DFT results

r2SCAN+rVV10 run on Cd₃PI₂Cl in Pm, #6 finished: mean atomic volume = 33.3 Å³/atom
r2SCAN run on In2CuGa3O6 in C2/m, +1.5% biaxial strain in the (001) plane finished: mean atomic volume = 12.4 Å³/atom
PBEsol run on Sc₄Bi₃S in Cmmm, #65 finished: mean atomic volume = 23.8 Å³/atom
r2SCAN run on ordered Mg₀.₅Cd₀.₅Y₃Al₂ in P4/mmm, #123 finished: mean atomic volume = 24.5 Å³/atom
r2SCAN+rVV10 run on KNa3Cl4 in Cmmm finished: mean atomic volume = 23.8 Å³/atom
r2SCAN run on LiGeNO in Pmmn, #59 finished: mean atomic volume = 8.7 Å³/atom
PBEsol run on TiVCSi in P3̄m1, #164, under uniaxial strain of -0.8% in the [0001] direction finished: mean atomic volume = 11.7 Å³/atom
r2SCAN run on Lu₅Ge₃ in P6₃/mcm, #193 finished: mean atomic volume = 22.8 Å³/atom
r2SCAN run on ScHf₂Co₃ in P3̄m1, #164 finished: mean atomic volume = 15.7 Å³/atom
r2SCAN run on Y1.75Ca0.25Ru2O7 in Fd-3m, random alloy finished: mean atomic volume = 11.9 Å³/atom
r2SCAN+rVV10 run on Tl2TcI4Br2 in C2/m finished: mean atomic volume = 34.3 Å³/atom
HSE12s run on CaPdF₆ in Fm3̄m, #225 finished: mean atomic volume = 17.6 Å³/atom [experiment: CaPdF6 (R-3): volume = 14.18 Å³/atom (diffraction)]